Computed values

* RhRuSc4 (P4/mmm): r2SCAN meta-GGA RMS Fermi velocity 2.91 ×10⁵ m/s, plasma frequency along the direction where it is highest 3.19 eV
* RbPBr3 (P-1): HSE06 hybrid DFT calculated E_gap 3.26 eV
* MnCr4Ta5 (P4/mmm): r2SCAN meta-GGA avg. Bader charge (Ta) 0.39 e, avg. Bader charge (Cr) -0.30 e, avg. Bader charge (Mn) -0.75 e
* V2IrB2 (Pnnm): r2SCAN meta-GGA ħω_p (intraband, unscreened) 3.44 eV, unscreened plasma energy (minimum over polarisation directions) 2.73 eV, plasmonic quality factor −ε1/ε2 at 633 nm 0.04, solar absorptivity of the opaque material 38 %, light transmittance τv of a 10 nm layer 19 %, energy width ΔE of the hyperbolic window 0.00 eV
* SrMgAlSi3 (P3m1): r2SCAN meta-GGA density 3.076 g/cm^3, mean NN distance 2.678 angstrom, lattice parameter a 4.511 angstrom, c-axis length 6.835 angstrom, average bond length from Si to its 7 closest atoms 2.718 angstrom, average bond length from Al to its 7 closest atoms 2.715 angstrom
* Ca3NaSbO6 (R-3c): r2SCAN shifted to the HSE06 gap direct absorption edge (α = 1 μm⁻¹) 5.58 eV, calculated onset–gap separation (E_onset − E_gap) 0.44 eV, direct absorption edge (α = 10 μm⁻¹) 6.23 eV, direct contribution to the absorption coefficient at 589 nm 0.00 per μm, maximum theoretical PV efficiency for a 0.5-micrometer-thick absorber (direct absorption only) 0.0 %
* Ta8CuY4NaCs2O28 (C2): HSE06 hybrid DFT formation enthalpy -2.98 eV atom⁻¹
* K2GeF4 (Cmcm): r2SCAN with spin–orbit coupling valence-band spin-splitting energy 0.00 meV, k-linear spin-splitting coefficient of the valence band 0.00 eV Å, conduction-band spin splitting 0.00 meV, conduction-band spin-splitting coefficient α 0.00 eV Å
* Fr4OBr2 (I4/mmm): r2SCAN+rVV10 calculated smallest direct gap 0.36 eV, bandgap calculated with spin–orbit coupling (SOC) 0.36 eV, calculated lowest direct bandgap including spin-orbit interaction 0.36 eV
* SiAs4S8 (I-4): DD-r2SCANH with spin-orbit coupling offset of the lowest direct gap above the band gap computed with DD-r²SCANH 0.02 eV
* SnTe (I4/mmm): r2SCAN meta-GGA volume per atom 34.3 Å^3/atom [measured: SnTe (Fm-3m): volume 31.11 Å³/atom (diffraction)]
* Pt2NiSi4 (R-3m), (11-20) surface, 9.4 Å film: HISS (remark: doubtful: it includes the strain energy of another functional's geometry) surface energy γ 1.43 J m-2
* Sr2MgIr3Ga4 (P-4m2): r2SCAN meta-GGA ε′(633 nm) -5.9, ε2 at 633 nm 17
* Pd2HfSn (Pmmn): r2SCAN meta-GGA 5p orbital population per Sn atom (occupied states) 3.0, EF-referenced center of mass of the occupied Sn 5p partial DOS -3.65 eV
* NdBrCl2 (P21/m): r2SCAN+rVV10 me* 1.20 m_0
* MnGeTeO6 (P312), at T = 300 K: r2SCAN+U median group velocity of heat-carrying phonons along the direction of highest thermal conductivity 2.8 km s⁻¹, median heat-carrier lifetime in the most thermally conductive direction 11 ps
* orthorhombic IrSi(011) on a tetragonal AgYTe2(101) substrate: r2SCAN+rVV10 with HSE06 band edges (remark: this method failed a lab check: a barrier's change between two metals on one substrate) n-type Schottky barrier height 0.92 eV, p-type Schottky barrier height 0.52 eV
* SnPtTi6 (Pm-3): r2SCAN meta-GGA μ_0M_s 0.041 T, spin polarization ratio at the Fermi level -5 %
* C5H5BBrNO2 (P21/c): r2SCAN+rVV10 shifted to the HSE06 gap refractive index in the long-wavelength limit 1.78, optical permittivity ε_opt 3.15, index of refraction n for 589 nm light 1.82, long-wavelength refractive-index anisotropy 0.249, birefringence at a wavelength of 589 nm 0.281, reciprocal dispersive power 24
* C8H10MnN12 (P-1): r2SCAN+rVV10 volume per atom 10.0 Å^3/atom [measured: volume 10.41 Å³/atom (100 K, diffraction)]
* MnAuAl (P4/mmm): r2SCAN meta-GGA 3d orbital population per Mn atom (occupied states) 5.7, EF-referenced center of mass of the occupied Mn 3d partial DOS -3.05 eV, 5d orbital population per Au atom (occupied states) 9.6, EF-referenced center of mass of the occupied Au 5d partial DOS -5.66 eV, 3p orbital population per Al atom (occupied states) 2.5, EF-referenced center of mass of the occupied Al 3p partial DOS -4.43 eV
* MnCa2O3 (Immm): r2SCAN+U heat capacity per unit mass at constant volume and 298 K 0.690 J/(g K)
* Zr2CuAl2 (C2/m): r2SCAN meta-GGA Vzz(Cu) 2.10 ×10²¹ V/m², (Vxx − Vyy)/Vzz at the Cu site 0.23, Cu quadrupolar coupling magnitude 11.1 MHz, highest ν_NQR(Cu) 5.62 MHz
* YNi5Si3 (Pnma): r2SCAN meta-GGA Y 4d contribution to N(EF) in states per eV per Y atom 0.53, Ni 3d contribution to N(EF) in states per eV per Ni atom 0.45, Si 3p contribution to N(EF) in states per eV per Si atom 0.29
* Na3I2Cl (Immm): r2SCAN+rVV10 calculated smallest direct gap 4.29 eV, bandgap calculated with spin–orbit coupling (SOC) 4.10 eV
* Ga2Tl2Se3S (Fmm2): r2SCAN meta-GGA volume per atom 26.1 Å^3/atom
* ZnPt2Cr (I4/mmm): r2SCAN meta-GGA energy width ΔE of the hyperbolic window 0.00 eV, mean imaginary dielectric constant ε₂ due to interband transitions at wavelengths of 800 to 2500 nm 33
* MoAlO3 (P21/m), neutral Al vacancy, Al-rich: r2SCAN+U total magnetic moment change ΔM 1 μB
* CaSc2Ga4 (Immm): r2SCAN meta-GGA L* 72, CIELAB red-green coordinate a* 5, CIELAB b* 3, chroma C* 5
* Al8LaSc3 (P3m1): MACE-MPA-0 (machine-learned potential) frequency of the lowest Γ-point optical mode (negative values denote imaginary frequencies) 112.0 1/cm
* AlZnScO4 (R3m), -1.2% axial strain in the [0001] direction: r2SCAN meta-GGA lattice parameter a 3.234 angstrom, c-axis length 25.01 angstrom, density 4.428 g/cm^3, mean NN distance 1.919 angstrom, shortest Al–neighbor distance in the first coordination shell 1.849 angstrom, longest Al bond length in the first coordination shell 1.867 angstrom
* B2 RhY (Pm-3m): r2SCAN0 net magnetization 0.07 μB/atom